First-principles data

Compound & Symmetry & Method & Result & experiment \\
\hline
Ca2CoIrO6 & P-1, triclinic & HSE & sizes of the largest moments within atomic spheres (Co) 2.60 μB; sizes of the largest moments within atomic spheres (Ir) 1.21 μB; sizes of the largest moments within atomic spheres (O) 0.19 μB & - \\
TlMnInI4 & P21/m & HSE & sizes of the largest moments within atomic spheres (Mn) 4.49 μB & - \\
CoPO4 & Cmcm & HSE & sizes of the largest moments within atomic spheres (Co) 3.07 μB; sizes of the largest moments within atomic spheres (O) 0.13 μB & CoPO4 (Pnma): ordered moment = 3.1 μB (for Co, neutron powder diffraction) \\
Ag3ThI2Cl6 & C2/m, monoclinic & HSE & sizes of the largest moments within atomic spheres (I) 0.15 μB; sizes of the largest moments within atomic spheres (Ag) 0.12 μB & - \\
Ba2FeO4 & Pnma, orthorhombic & HSE & sizes of the largest moments within atomic spheres (Fe) 2.96 μB; sizes of the largest moments within atomic spheres (O) 0.15 μB & - \\
Na2NiZr(P2O7)2 & P1, triclinic & HSE & sizes of the largest moments within atomic spheres (Ni) 1.75 μB & - \\
Rb2KUF6 & P21/c, monoclinic & HSE & sizes of the largest moments within atomic spheres (U) 2.48 μB & - \\
BiNiSbO6 & P42nm, tetragonal & HSE & sizes of the largest moments within atomic spheres (Ni) 1.72 μB & - \\